Calculated properties

## Ti2Al2O7 (C2/m)
HSE06 results
volume: 11 Å³/atom

## Co5Fe12Ce2 (R-3m)
r2SCAN results
volume: 14 Å³/atom

## RhFeGe2 (Pmc2_1)
r2SCAN results
volume: 15 Å³/atom

## perovskite potassium magnesium trifluoride
r2SCAN results
volume: 13 Å³/atom
experiment: volume = 12.67 Å³/atom (diffraction)